Calculated properties

Compound & Symmetry & experiment & Theory & Remark & Result \\
\hline
orthorhombic Cu₂Fe₂WS₅ & Cmcm, No. 63 & - & r²SCAN+rVV10 & - & maximum local magnetic moment 2.68 μ_B; saturation magnetisation μ_0M_s 0.00 T; abs((N_↑ − N_↓)/(N_↑ + N_↓)) at E_F 0.00 %; magnetic energy difference ΔE = E_other − E_FM (lowest-energy other order) -173 meV per magnetic atom \\
hcp yttrium & - & - & r2SCAN meta-GGA & - & maximum local magnetic moment 0.41 μ_B; saturation magnetisation μ_0M_s 0.24 T; abs((N_↑ − N_↓)/(N_↑ + N_↓)) at E_F 7 %; magnetic energy difference ΔE = E_other − E_FM (lowest-energy other order) 6 meV per magnetic atom \\
orthorhombic La₂V₂Ge₃ & Ima2, No. 46 & - & r2SCAN meta-GGA & - & maximum local magnetic moment 1.63 μ_B; saturation magnetisation μ_0M_s 0.21 T; abs((N_↑ − N_↓)/(N_↑ + N_↓)) at E_F 68 %; magnetic energy difference ΔE = E_other − E_FM (lowest-energy other order) -77 meV per magnetic atom \\
monoclinic Li₅Fe₅Cr₂O₁₂ & C2, No. 5 & - & r²SCAN+U & - & maximum local magnetic moment 3.95 μ_B; magnetic energy difference ΔE = E_other − E_FM (lowest-energy other order) -50 meV per magnetic atom \\
tetragonal MgCoGa₂ & I4/mmm, No. 139 & - & r2SCAN meta-GGA & - & maximum local magnetic moment 1.23 μ_B; saturation magnetisation μ_0M_s 0.00 T; abs((N_↑ − N_↓)/(N_↑ + N_↓)) at E_F 0.00 %; magnetic energy difference ΔE = E_other − E_FM (lowest-energy other order) -30.7 meV per magnetic atom \\
α-SrCr₂O₄ & - & - & r²SCAN+U & - & maximum local magnetic moment 2.41 μ_B; saturation magnetisation μ_0M_s 0.00 T; magnetic energy difference ΔE = E_other − E_FM (lowest-energy other order) -29 meV per magnetic atom \\
LiHf4B6 & P-6m2 & - & r2SCAN meta-GGA & the magnetic order is undecided & maximum local magnetic moment 0.10 μ_B; saturation magnetisation μ_0M_s 0.05 T; abs((N_↑ − N_↓)/(N_↑ + N_↓)) at E_F 3 % \\
tetragonal CoNi₆Al & P4/mmm, No. 123 & - & r2SCAN meta-GGA & - & maximum local magnetic moment 2.10 μ_B; saturation magnetisation μ_0M_s 0.72 T; abs((N_↑ − N_↓)/(N_↑ + N_↓)) at E_F 63 %; magnetic energy difference ΔE = E_other − E_FM (lowest-energy other order) 17 meV per magnetic atom \\
monoclinic Ca₂AgNi₂(AsO₄)₃ & P2₁/c, No. 14 & - & r²SCAN+U & - & maximum local magnetic moment 1.73 μ_B; saturation magnetisation μ_0M_s 0.00 T; magnetic energy difference ΔE = E_other − E_FM (lowest-energy other order) -4 meV per magnetic atom \\
hexagonal K₂CaAu₃As₃ & P6₃/mmc, No. 194 & - & r2SCAN meta-GGA & the magnetic order is undecided & maximum local magnetic moment 0.13 μ_B; saturation magnetisation μ_0M_s 0.02 T; abs((N_↑ − N_↓)/(N_↑ + N_↓)) at E_F 35 % \\
Co & Im-3m & Co (Im-3m): ordered moment = 1.7 μB (film, for Co); Co (bcc, Im-3m): saturation magnetisation = 0.901 T (1.1 nm film on GaAs(001)) & r2SCAN meta-GGA & - & maximum local magnetic moment 2.03 μ_B; saturation magnetisation μ_0M_s 2.04 T; abs((N_↑ − N_↓)/(N_↑ + N_↓)) at E_F 72 %; magnetic energy difference ΔE = E_other − E_FM (lowest-energy other order) 324 meV per magnetic atom \\
rhombohedral Cs₂Fe₂HfO₃(PO₄)₂ & R3, No. 146 & - & HSE06 hybrid DFT & - & maximum local magnetic moment 3.81 μ_B; saturation magnetisation μ_0M_s 0.00 T; magnetic energy difference ΔE = E_other − E_FM (lowest-energy other order) -10 meV per magnetic atom \\
rhombohedral chromium silicon telluride (CrSiTe₃) & R3̄, No. 148 & ordered moment = 2.8 μB (rhombohedral van der Waals layered, single crystal, for Cr, 2 K, isothermal magnetization), saturation moment per atom = 0.56 μB (single crystal, 2 K, vibrating sample magnetometry) & r²SCAN+rVV10 & - & maximum local magnetic moment 3.20 μ_B; saturation magnetisation μ_0M_s 0.25 T; magnetic energy difference ΔE = E_other − E_FM (lowest-energy other order) 1 meV per magnetic atom \\
Mn2CrSbS6 & Cm & - & r²SCAN+rVV10 & - & maximum local magnetic moment 3.92 μ_B; saturation magnetisation μ_0M_s 0.65 T; abs((N_↑ − N_↓)/(N_↑ + N_↓)) at E_F 100 %; magnetic energy difference ΔE = E_other − E_FM (lowest-energy other order) 22 meV per magnetic atom \\
orthorhombic copper germanate & - & - & r²SCAN+U & - & maximum local magnetic moment 0.73 μ_B; saturation magnetisation μ_0M_s 0.00 T; magnetic energy difference ΔE = E_other − E_FM (lowest-energy other order) -15.3 meV per magnetic atom \\
monoclinic GdNiO₂ & C2/m, No. 12 & - & r²SCAN+U & - & maximum local magnetic moment 6.85 μ_B; saturation magnetisation μ_0M_s 0.00 T; magnetic energy difference ΔE = E_other − E_FM (lowest-energy other order) -7 meV per magnetic atom \\